DFT results

Compound & Symmetry & System & experimental value & Functional & Remark & Result \\
\hline
CuTaF6 & P42/mcm & - & - & r2SCAN+rVV10 & - & ΔH$_{f}$ -2.90 eV per atom \\
monoclinic Pu$_{2}$MgBr$_{6}$ & C2/m, No. 12 & - & - & r2SCAN+rVV10 & - & conduction-band mass along the layers 5.3 m0; n-type DOS effective mass 6.6 m0; conduction band effective density of states N$_{c}$ at 300 K 4.2e+20 cm^-3; E(next same-spin CB) − E(lowest CB) 0.00 eV; energy separation to the opposite-spin conduction band minimum 1.04 eV; effective mass of holes 18 m0 \\
fcc Ag & - & biaxially strained by -0.75% in the (111) plane & - & r2SCAN meta-GGA & - & DOS near E$_{F}$ (about ±0.2 eV) 0.256 states/eV per atom; Fermi velocity averaged over the Fermi surface 14.78 10⁵ m/s \\
glassy In$_{22.4}$Sn$_{13.1}$Ga$_{1.9}$O$_{62.6}$ & - & - & - & r2SCAN+rVV10 & a learned potential made the glass & harmonic specific heat at 100 K 0.163 J/(g K); harmonic specific heat at 150 K 0.238 J/(g K); harmonic specific heat at 200 K 0.295 J/(g K); harmonic specific heat at 250 K 0.338 J/(g K); harmonic specific heat at 300 K 0.368 J/(g K); harmonic specific heat at 400 K 0.407 J/(g K) \\
tetragonal Ga$_{6}$MoHf & P4/mmm, No. 123 & - & - & r2SCAN meta-GGA & - & magnetic moment 0.04 μB/atom \\
triclinic C$_{34}$H$_{42}$N$_{6}$NiS$_{4}$ & P$\bar{1}$, No. 2 & pressure: 3 GPa & C34H42N6NiS4 (P-1) at ambient pressure: volume 10.96 Å³/atom (296 K, diffraction) & BEEF-vdW & - & V/N 9.1 Å^3/atom \\
triclinic C$_{17}$H$_{20}$F$_{2}$N$_{4}$O$_{3}$S & P1, No. 1 & - & - & HSE06 hybrid DFT & - & calculated VBM–CBM gap 4.22 eV \\
trigonal InCdKP$_{2}$ & P3m1, No. 156 & temperature: 300 & - & Boltzmann equation in PET-MAD, on a structure that the potential relaxed and DFT didn't & - & isotropic average of the lattice thermal conductivity κ$_{l}$ at 300 K from MLP-based BTE calculations 2.76 W m-1 K-1; maximum directional lattice thermal conductivity κ$_{lat}$ at T = 300 K (BTE with MLIP force constants) 3.57 W m-1 K-1; min. principal κ$_{L}$ (300 K, BTE, MLIP) 1.13 W m-1 K-1; max/min LTC anisotropy at 300 K (MLIP-BTE) 3.15; isotopically pure mean κ$_{L}$ at 300 K (MLIP, BTE) 2.78 W m-1 K-1; relative coherence contribution to the lattice thermal conductivity at 300 K (BTE, machine-learned potential) 1.98 % \\
monoclinic Sn$_{8}$Fe$_{7}$ & P2/m, No. 10 & - & - & r2SCAN meta-GGA & - & J$_{s}$ 0.71 T; spin polarization of the density of states at the Fermi level -27 % \\
tetragonal Pd$_{8}$Fe & I4/mmm, No. 139 & ferromagnetic (110) planes stacked antiferromagnetically & - & r2SCAN meta-GGA & - & density 11.37 g/cm^3; average nearest-neighbor distance ⟨d$_{NN}$⟩ 2.712 Å \\
tetragonal Al$_{6}$CrZr & P4/mmm, No. 123 & - & - & r2SCAN meta-GGA & - & magnetic moment 0.31 μB/atom \\
VB & I41/amd & - & - & MS-PBEl & - & DOS near E$_{F}$ (about ±0.2 eV) 0.324 states/eV per atom \\
trigonal InNiTlBr$_{6}$ & P312, No. 149 & - & - & r2SCAN+U+rVV10 & - & minimum nickel–bromine bond distance d$_{min}$ 2.57 Å; minimum indium–bromine bond distance d$_{min}$ 2.68 Å; minimum thallium–bromine bond distance d$_{min}$ 3.25 Å \\
hexagonal LiSrAs & P$\bar{6}$m2, No. 187 & - & - & MVS & - & effective mass of electrons 0.78 m0 \\
BiIrTe & P21/c & - & - & r2SCAN+rVV10 & - & ħω_p (intraband, unscreened) 1.61 eV; minimum unscreened plasma energy over polarizations 1.32 eV; lowest-energy plasmon 18.70 eV; opaque-surface solar absorptance α$_{sol}$ 51 %; luminous transmittance of a 10 nm thick film 18 %; width of the energy range where the principal components of Re ε differ in sign 0.00 eV \\
orthorhombic MgEuF$_{4}$ & Cmcm, No. 63 & - & - & r2SCAN meta-GGA & - & electric field gradient V$_{zz}$ at Eu 17.3 ×10²¹ V/m²; asymmetry parameter η of the Eu EFG tensor 0.52; magnitude of C$_{Q}$(Eu) 377 MHz; highest nuclear quadrupole resonance frequency of europium 108 MHz; electric field gradient V$_{zz}$ at Mg 1.09 ×10²¹ V/m²; asymmetry parameter η of the Mg EFG tensor 0.02 \\
ScInF4 & C2/c & - & - & r2SCAN meta-GGA & - & minimum scandium–fluorine bond distance d$_{min}$ 2.00 Å; minimum indium–fluorine bond distance d$_{min}$ 2.42 Å \\
tetragonal Ir$_{2}$CrTa & P4/mmm, No. 123 & - & - & r2SCAN meta-GGA & - & Ta-5d N(E$_{F}$) per eV per Ta atom 0.23; Cr-3d N(E$_{F}$) per eV per Cr atom 0.43; Ir-5d N(E$_{F}$) per eV per Ir atom 0.23 \\
tetragonal AcNaO$_{2}$ & I4$_{1}$/amd, No. 141 & - & - & r2SCAN meta-GGA & - & n-type DOS effective mass 0.39 m0; conduction band effective density of states N$_{c}$ at 300 K 6.1e+18 cm^-3; splitting between the lowest and second-lowest conduction bands 2.20 eV; effective mass of holes 1.2 m0; m$_{h}$* (DOS) 4.6 m0; valence-band effective DOS at 300 K 2.5e+20 cm^-3 \\
tetragonal Au$_{2}$Zr$_{3}$ & I4/mmm, No. 139 & - & - & DFT-LDA & doubtful: it includes the strain energy of another functional's geometry & ΔH$_{f}$ -0.42 eV per atom \\
hexagonal Mg$_{2}$La & P6$_{3}$/mmc, No. 194 & - & - & r2SCAN meta-GGA & - & ρ(300 K) 150.0 μΩ·cm \\
KBa2O6I & R-3 & +1.6% uniaxial strain along [11-20] & - & HSE06+BSE & doubtful: the cells may differ in a second way, such as a distortion that only some of them made, so their differences needn't come from the stated change & lowest direct exciton binding energy 1.523 eV \\
SrMg3(CO3)4 & R32 & - & - & r2SCAN meta-GGA & signs depend on the cell's orientation & purely electronic Pockels coefficient r11 -0.71 pm/V; purely electronic Pockels coefficient r41 0.00 pm/V \\
cubic Li$_{7}$AsO$_{2}$ & Fd$\bar{3}$m, No. 227 & (311)-oriented surface & - & r2SCAN meta-GGA & perhaps lowered by a distortion & surface energy per unit area 0.41 J m-2 \\